{"formula": "Sr14Nb6O29", "sg": "P1", "xc": "a hybrid's calculation of manganese's light (HSE06 ΔSCF on r2SCAN+U's structure, scaled to measurement)", "emission energy E_em of Mn²⁺ [eV]": 1.886}
{"formula": "Ba2TaN3", "sg": "#63", "xc": "r²SCAN", "⟨q_Bader⟩(Ba) [e]": 1.41, "⟨q_Bader⟩(Ta) [e]": 2.36, "⟨q_Bader⟩(N) [e]": -1.73}
{"formula": "InPS4", "sg": "#82", "xc": "HSE06+BSE", "E_B of the lowest-lying direct exciton [eV]": 0.383, "BSE refractive index at 589 nm": 2.578, "experimental value": "refractive index 2.3495 (at 643.8 nm, in the basal plane)"}
{"formula": "CaBi2Cu2O4Se2", "sg": "#139", "xc": "r2SCAN+rVV10", "bare intraband plasma frequency ħω_p [eV]": 2.68, "lowest unscreened intraband plasma energy over electric-field directions [eV]": 1.20, "lowest volume plasmon energy E_p [eV]": 1.53, "above-plasmon transparency window width [eV]": 0.00, "solar energy absorption of an opaque layer [%]": 71, "daylight transmittance of a 10 nm film [%]": 81}
{"formula": "Al2Te2Se(010) slab", "sg": "#44", "case": "AlTe termination above Se, from the bulk band edges", "xc": "HSE06", "valence band maximum below the vacuum level [eV]": 6.4}
{"formula": "zircon (ZrSiO4)", "case": "substitutional N on the O site paired with substitutional Al on the Si site (NO–AlSi)", "xc": "HSE06", "remark": "Al_Si–N_O(+6) has rearranged away from the named sites; Al_Si–N_O(+6) may not be converged; Al_Si–N_O(+4) has rearranged away from the named sites", "(6+/4+) CTL above the VBM [eV]": 0.95, "(6+/4+) CTL below the CBM [eV]": 5.51}
{"formula": "YZnPO", "sg": "#129", "xc": "HSE06", "calculated minimum direct energy gap [eV]": 2.04, "calculated SOC-corrected band gap [eV]": 2.01, "mass density [g/cm³]": 5.09, "decomposition energy ΔE_d (compound minus competing phases) [meV/atom]": 34}
{"formula": "BaAg8S5", "sg": "#11", "xc": "r²SCAN", "Pugh's ratio B/G": 3.64, "longitudinal acoustic velocity [km s⁻¹]": 3.30, "S-wave velocity V_S [km s⁻¹]": 1.48, "mean sound velocity v_m [km s⁻¹]": 1.67, "Debye temperature [K]": 180, "minimum lattice contribution to the thermal conductivity [W/(m K)]": 0.46}
{"formula": "Sc2Au7Zn12", "sg": "#147", "xc": "r²SCAN", "bare plasma frequency ω_pl [eV]": 4.32, "square root of the mean-square Fermi velocity [×10⁵ m/s]": 5.87, "ρ·λ [×10⁻¹⁶ Ω m²]": 16.7, "lowest plasma frequency ω_p [eV]": 4.00, "max. plasma freq. [eV]": 4.91, "resistivity–mean free path product along the best axis [×10⁻¹⁶ Ω m²]": 13.5}
{"formula": "4H-SiC", "case": "ion: Ni, by: interstitial, charge: 0, directions: 1", "xc": "r2SCAN (on a learned potential's structures, which DFT didn't relax again where its forces were small, with any size correction from that potential's own relaxations)", "interstitial nickel diffusion barrier (neutral supercell, easiest path) [eV]": 1.78}
{"formula": "PbCd3Se2Te2", "sg": "#8", "case": "on the lattice of PbGe3Se2Te2", "xc": "PET-OMat-S (machine-learned potential)", "lowest zone-centre optic mode frequency (negative when imaginary) [cm-1]": -40.62}
{"formula": "YNi2Sn", "sg": "Fm-3m", "xc": "r²SCAN", "calculated bandgap [eV]": 0.0}